Ca$_{2}$CdTe$_{3}$ [P$\bar{3}$m1, #164]
functional: r²SCAN+D4
lowest q = 0 optical phonon frequency ν$_{opt}$ (minus sign if imaginary): 56.21 cm⁻¹
direction-averaged optical dielectric constant: 7.309
n$_{∞}$ (orientational average): 2.704
signed birefringence (n$_{ε}$ − n$_{ω}$): -0.045

AgAuTe$_{2}$ [P3m1, #156]
functional: DFT (PBEsol)
lowest q = 0 optical phonon frequency ν$_{opt}$ (minus sign if imaginary): 29.87 cm⁻¹
ρ$_{ab}$ (phonon-limited, 300 K): 55.01 μΩ·cm
c-axis electron-phonon resistivity at room temperature: 68.67 μΩ·cm
e-ph coupling constant: 1.064
300 K electron mean free path: 2.503 nm

N$_{6}$PTaZn$_{4}$ [Cm, #8], using the Zn$_{4}$AsPN$_{6}$ cell parameters
functional: DFT (PBEsol)
lowest q = 0 optical phonon frequency ν$_{opt}$ (minus sign if imaginary): 105.2 cm⁻¹

ZnMg3 [P-6m2]
functional: hybrid DFT (HSE06)
lowest q = 0 optical phonon frequency ν$_{opt}$ (minus sign if imaginary): 82.51 cm⁻¹

F$_{2}$Mn$_{2}$OSr$_{2}$Te$_{2}$ [I4/mmm, #139], -1% [110] uniaxial strain
functional: DFT (PBEsol)
lowest q = 0 optical phonon frequency ν$_{opt}$ (minus sign if imaginary): 62.56 cm⁻¹

SiSn [P63mc], +2% biaxial strain in the (0001) plane
functional: DFT (PBEsol)
lowest q = 0 optical phonon frequency ν$_{opt}$ (minus sign if imaginary): 46.59 cm⁻¹

stannite Cu$_{2}$SiTe$_{4}$Zn, pressurized to 1.5 GPa
functional: hybrid DFT (HSE06)
lowest q = 0 optical phonon frequency ν$_{opt}$ (minus sign if imaginary): 53.54 cm⁻¹

Bi$_{2}$O$_{6}$Sr [P$\bar{3}$1m, #162], pressurized to 9 GPa
functional: DFT (PBEsol)
lowest q = 0 optical phonon frequency ν$_{opt}$ (minus sign if imaginary): 69.35 cm⁻¹
direction-averaged optical dielectric constant: 4.553
n$_{∞}$ (orientational average): 2.134
signed birefringence (n$_{ε}$ − n$_{ω}$): -0.275

Hg$_{2}$Se$_{3}$TeZn$_{2}$ [P3m1, #156]
functional: DFT (PBEsol)
lowest q = 0 optical phonon frequency ν$_{opt}$ (minus sign if imaginary): 19.69 cm⁻¹

RuIrPbO6 [P312], at 8 GPa
functional: PET-OMat-S (machine-learned potential)
lowest q = 0 optical phonon frequency ν$_{opt}$ (minus sign if imaginary): 65.08 cm⁻¹

AsClTe [P6$_{3}$mc, #186], +2.4% [1$\bar{1}$00] uniaxial strain
functional: PET-MAD-S 1.6+D3(BJ) (machine-learned potential)
lowest q = 0 optical phonon frequency ν$_{opt}$ (minus sign if imaginary): 27.10 cm⁻¹

Ni3Al2Bi [P-6m2]
functional: SevenNet-0 (machine-learned potential)
lowest q = 0 optical phonon frequency ν$_{opt}$ (minus sign if imaginary): 83.37 cm⁻¹

β-N$_{4}$Si$_{3}$ [P6$_{3}$/m, #176], biaxial ε$_{∥}$ = +0.5%, (0001) plane
functional: DFT (PBEsol)
lowest q = 0 optical phonon frequency ν$_{opt}$ (minus sign if imaginary): 177.3 cm⁻¹
κ$_{l}$,avg (300 K): 161.2 W/m-K
phonon thermal conductivity κ$_{ph}$ in the plane normal to c at room temperature: 111.9 W/m-K
κ$_{L}$ along the c axis at room temperature: 259.9 W/m-K
mean κ$_{lat}$ of the monoisotopic crystal at room temperature: 168.4 W/m-K
experiment: unstrained N4Si3 (P63/m): thermal conductivity 20 W/(m K) (ceramic, 298 K, hot-pressed 1900 °C, 4 wt% Y2O3 additive), thermal conductivity 69 W/(m K) (in the basal plane, 300 K); unstrained N4Si3 (β, P63/m): thermal conductivity 180 W/(m K) (single crystal, along c, single grain within a sintered ceramic, thermoreflectance microscopy)

Mg$_{5}$Te$_{6}$Zn [P$\bar{3}$1m, #162], +2% [0001] uniaxial strain, lateral dimensions fixed
functional: SG4
lowest q = 0 optical phonon frequency ν$_{opt}$ (minus sign if imaginary): 49.80 cm⁻¹

Cr6S [P-31m]
functional: GAM
lowest q = 0 optical phonon frequency ν$_{opt}$ (minus sign if imaginary): 100.9 cm⁻¹

PbS$_{4}$Sn$_{2}$Zn [Cm, #8]
functional: hybrid DFT (HSE06)
lowest q = 0 optical phonon frequency ν$_{opt}$ (minus sign if imaginary): 44.97 cm⁻¹

CsF$_{6}$Os [R$\bar{3}$, #148], +3% [1$\bar{1}$00] uniaxial strain, lateral dimensions fixed
functional: PET-OMat-S (machine-learned potential)
lowest q = 0 optical phonon frequency ν$_{opt}$ (minus sign if imaginary): 24.40 cm⁻¹

B$_{2}$CSe [I$\bar{4}$2d, #122], using the B$_{2}$CS cell parameters
functional: DFT (PBEsol)
lowest q = 0 optical phonon frequency ν$_{opt}$ (minus sign if imaginary): 254.1 cm⁻¹

monoclinic CaGe$_{2}$O$_{5}$
functional: DFT (r2SCAN)
lowest q = 0 optical phonon frequency ν$_{opt}$ (minus sign if imaginary): 82.07 cm⁻¹

AsN$_{4}$PSr [Cc, #9]
functional: DFT (r2SCAN)
lowest q = 0 optical phonon frequency ν$_{opt}$ (minus sign if imaginary): 96.44 cm⁻¹
direction-averaged optical dielectric constant: 4.478
n$_{∞}$ (orientational average): 2.116

L21 AlCo$_{2}$Mn, biaxial ε$_{∥}$ = -0.8%, (001) plane
functional: DFT (r2SCAN)
lowest q = 0 optical phonon frequency ν$_{opt}$ (minus sign if imaginary): 246.8 cm⁻¹

AgAuPt$_{2}$Zr$_{8}$ [I4/mmm, #139], biaxial ε$_{∥}$ = -1.6%, (100) plane
functional: EAM (force field)
lowest q = 0 optical phonon frequency ν$_{opt}$ (minus sign if imaginary): 47.09 cm⁻¹

Cd$_{3}$Se$_{3}$TeZn [Pm, #6]
functional: Stillinger-Weber (force field)
lowest q = 0 optical phonon frequency ν$_{opt}$ (minus sign if imaginary): 70.00 cm⁻¹

C$_{12}$H$_{14}$MnN$_{4}$O$_{14}$ [P$\bar{1}$, #2], pressurized to 1.5 GPa
functional: r²SCAN+rVV10
lowest q = 0 optical phonon frequency ν$_{opt}$ (minus sign if imaginary): 65.86 cm⁻¹

AgInSc$_{2}$ [Fm$\bar{3}$m, #225]
functional: DFT (r2SCAN)
lowest q = 0 optical phonon frequency ν$_{opt}$ (minus sign if imaginary): 70.41 cm⁻¹

InS [C2/m]
functional: HSE06+D3(BJ)
lowest q = 0 optical phonon frequency ν$_{opt}$ (minus sign if imaginary): 46.98 cm⁻¹

CoCuSn4 [P4/mmm]
functional: MACE-MPA-0 (machine-learned potential)
lowest q = 0 optical phonon frequency ν$_{opt}$ (minus sign if imaginary): 53.85 cm⁻¹

AgCuIn2S4 [I-42m]
functional: DFT (PBEsol)
lowest q = 0 optical phonon frequency ν$_{opt}$ (minus sign if imaginary): 49.00 cm⁻¹
κ$_{l}$,avg (300 K): 3.834 W/m-K
phonon thermal conductivity κ$_{ph}$ in the plane normal to c at room temperature: 4.121 W/m-K
mean κ$_{lat}$ of the monoisotopic crystal at room temperature: 3.851 W/m-K

Cd$_{5}$Hg$_{3}$S$_{7}$Se [P3m1, #156]
functional: Stillinger-Weber (force field)
lowest q = 0 optical phonon frequency ν$_{opt}$ (minus sign if imaginary): 25.99 cm⁻¹

Al$_{3}$MnRh$_{2}$ [P4/mmm, #123], +1.5% biaxial strain in (001), no Poisson relaxation
functional: DFT (PBEsol)
lowest q = 0 optical phonon frequency ν$_{opt}$ (minus sign if imaginary): 116.7 cm⁻¹

CaCl$_{6}$CsSb [P312, #149]
functional: DFT (PBEsol)
lowest q = 0 optical phonon frequency ν$_{opt}$ (minus sign if imaginary): 29.71 cm⁻¹

CoNiAg4 [P4/mmm]
functional: DFT (r2SCAN)
lowest q = 0 optical phonon frequency ν$_{opt}$ (minus sign if imaginary): 59.87 cm⁻¹